Computed values

| formula | space group | case | theory | remark | result | expt. |
|---|---|---|---|---|---|---|
| Sr2CaInO | #123 | - | DFT-r2SCAN | - | density 4.335 g/cm³; mean distance to the nearest neighbour 2.711 Å; lattice constant a 5.316 Å; lattice constant c 4.692 Å; mean distance from the O site to its 6 nearest neighbours 2.554 Å | - |
| Pd3Te4 | #12 | (100) facet | RPBE | - | work function 4.70 eV | - |
| Na2CdSnS4 | #82 | CB electrons | r²SCAN + spin-orbit coupling | - | Seebeck coefficient at 300 K (doping 1e+18 per cm³) -352 μV/K; Seebeck coefficient at 300 K (doping 1e+19 per cm³) -168 μV/K; Seebeck coefficient at 300 K (doping 1e+20 per cm³) -49 μV/K | - |
| Ta2NiB2 | #71 | - | DFT-r2SCAN | - | interband ε2 (3 eV) 15; interband ε2 (5 eV) 11 | - |
| RuAuZn2 | #225 | - | DFT-HSE06 | - | volume 14.3 Å³/atom | - |
| orthorhombic NiGe | - | - | DFT-r2SCAN | - | thermal pressure at 300 K (a) 5.5 MPa/K; thermal pressure at 300 K (b) 4.8 MPa/K; thermal pressure at 300 K (c) 5.4 MPa/K | - |
| SrCu2Al5 | #71 | - | DFT-r2SCAN | - | shear modulus 62.8 GPa; Young's modulus 150 GPa; Poisson ratio 0.20; density 4.07 g/cm³; hydrostatic bulk modulus 82.0 GPa; universal anisotropy index 0.06 | - |
| La3BeInS7 | #173 | - | DFT-r2SCAN | - | rms displacement at 298 K (La, c) 0.107 Å; rms displacement at 298 K (La, perpendicular to c) 0.092 Å; rms displacement at 298 K (Be, c) 0.097 Å; rms displacement at 298 K (Be, perpendicular to c) 0.107 Å; rms displacement at 298 K (In, c) 0.078 Å; rms displacement at 298 K (In, perpendicular to c) 0.096 Å | - |
| CoTaSe2 | #14 | - | DFT-HSE06 | - | calculated band gap 0.20 eV | - |
| Fe3Ni3C2 | P321 | 1 + 1 superlattice | DFT-PBEsol | - | density 7.950 g/cm³; mean distance to the nearest neighbour 1.880 Å; lattice constant a 4.531 Å; lattice constant c 4.318 Å; mean distance from Fe to its 2 nearest neighbours 1.882 Å; mean distance from Ni to its 2 nearest neighbours 1.879 Å | - |
| GaAs(110) [F-43m]/AlInP2(100) [P-4m2] [zincblende (110)] heterostructure | - | - | r²SCAN+rVV10 with HSE06 band edges | - | valence offset (film less substrate) 0.725 eV; conduction offset (film less substrate) -0.156 eV | the interface of GaAs with In0.5Al0.5P: valence band offset 0.62 eV (GaAs's edge is the higher), conduction band offset 0.31 eV (In0.5Al0.5P's edge is the higher) |
| Ga2AlAs3 | #164 | - | DFT-HSE06 | doubtful: it includes the strain energy of another functional's geometry | energy of formation -0.10 eV/atom | - |
| AlNbO4 | #14 | - | DFT-r2SCAN | - | lowest optical phonon at the zone centre (negative if imaginary) -73.86 cm⁻¹; mean electronic relative permittivity 4.883; long-wavelength refractive index (mean over directions) 2.210 | - |
| Na2SrF4 | I41/amd | - | DFT-r2SCAN | - | hole mass (in the ab plane) 2.1 m_e; hole mass (along c) 29 m_e | - |
| LiCo5S8 | #216 | - | DFT-HSE06 | - | calculated gap of one spin 1.99 eV | - |
| SrCrCmZrO6 | #160 | - | r²SCAN+U shifted to the HSE06 gap | - | refractive index at long wavelengths 2.05; electronic permittivity 4.20; refractive index at 589 nm 2.09; birefringence at long wavelengths 0.022; birefringence at 589 nm 0.022; Abbe number 42 | - |
| HfNi5 | Cmmm | - | r²SCAN+rVV10 | doubtful: it includes the strain energy of another functional's geometry | energy of formation -0.25 eV/atom | - |
| RbAgGaF6 | #5 | - | PET-MAD-S 1.6 (machine-learned potential) | - | energy of formation -2.40 eV/atom | - |
| Ag2UO2(SeO3)2 | #14 | - | DFT-r2SCAN | - | energy of formation -1.45 eV/atom | - |
| Fe6Sn2B | #189 | - | DFT-r2SCAN | - | largest atomic moment 2.48 μB; magnetisation 1.38 T; size of the spin polarisation at Fermi level 53 %; lead of parallel spins over the best other order 8 meV per magnetic atom | - |
| RbAcPd6O8 | #200 | - | DFT-r2SCAN | - | permittivity at 633 nm (ε1) 2.1; permittivity at 633 nm (ε2) 7.5 | - |
| Cs4Zn3F10 | #64 | - | DFT-r2SCAN | - | elastic constant (C11) 63.6 GPa; elastic constant (C12) 27.8 GPa; elastic constant (C13) 24.1 GPa; elastic constant (C22) 61.4 GPa; elastic constant (C23) 28.7 GPa; elastic constant (C33) 60.6 GPa | - |
| AuGaAl | #129 | - | DFT-r2SCAN | - | electrons per atom (filled shells, Au 5d) 9.5; band centre from the Fermi level (filled shells, Au 5d) -6.09 eV; electrons per atom (filled shells, Ga 4s) 1.2; band centre from the Fermi level (filled shells, Ga 4s) -6.37 eV; electrons per atom (filled shells, Ga 4p) 2.1; band centre from the Fermi level (filled shells, Ga 4p) -3.74 eV | - |
| Ti3Al2O | P4132 | - | DFT-r2SCAN | - | permittivity at 633 nm (ε1) 3.0; permittivity at 633 nm (ε2) 21 | - |
| MnPt3O8 | - | neutral Va_O (next to 1 Mn and 2 Pt) in a sheet, 36 atoms per supercell | DFT-r2SCAN | not the ground state | net spin moment of the cell 9 μB; largest spin moment on one atom 2.880 μB | - |
| SrTmCuSe3 | #63 | - | DFT-HSE06 | 4f levels left out | calculated least direct gap 2.16 eV | smallest direct gap 2.33 eV (powder, optical absorption) |
| FeCo5Al4 | #166 | - | DFT-r2SCAN | - | energy of formation -0.45 eV/atom | - |
| BiMg2MnO6 | #146 | - | DFT-r2SCAN | - | volume 11.0 Å³/atom | - |
| C16H16N2O4 | #2 | - | r²SCAN+rVV10 shifted to the HSE06 gap | - | refractive index at 589 nm (at 42° from a) 1.51; refractive index at 589 nm (at 48° from b) 1.99; refractive index at 589 nm (at 41° from c) 2.03 | - |
| yavapaiite-type BaGe(PO4)2 | - | holes | HSE06 + spin-orbit coupling | - | Seebeck coefficient at 900 K (doping 1e+18 per cm³) 788 μV/K; Seebeck coefficient at 900 K (doping 1e+19 per cm³) 589 μV/K; Seebeck coefficient at 900 K (doping 1e+20 per cm³) 391 μV/K; Seebeck coefficient at 900 K (doping 1e+21 per cm³) 194 μV/K | - |
| R-3m B13C2(0001) on Pm-3m LaCd(110), fit 3 | - | - | r²SCAN+rVV10 | - | work of separation 3.29 J/m²; shortest distance across 2.35 Å | - |
| ZnAlSbTe | #160 | Fe_Zn | r²SCAN+rVV10 with HSE06 band edges | - | unpaired electrons (charge +1) 5; unpaired electrons (charge 0) 4; unpaired electrons (charge -1) 3 | - |